Computed values

[r²SCAN+rVV10] InTe (space group R3m, rhombohedral): volume = 35.8 Å³/atom; vs measured: InTe (Fm-3m): volume = 29.22 Å³/atom (diffraction)
[r²SCAN with hybrid band edges] a-CaZrO3 on a 4H-SiC substrate (remark: a learned potential made the glass; this method failed a lab check: barrier for electrons): conduction-edge offset (insulator relative to the semiconductor) = 0.176 eV
[r²SCAN+rVV10] AlHgMgCuSe4 (space group I-4, tetragonal): magnetic moment per atom = 0.00 μB per atom
[r²SCAN] InNb2Ta (space group Cmmm, orthorhombic): shear modulus μ = 50 GPa, modulus of elasticity in tension = 135 GPa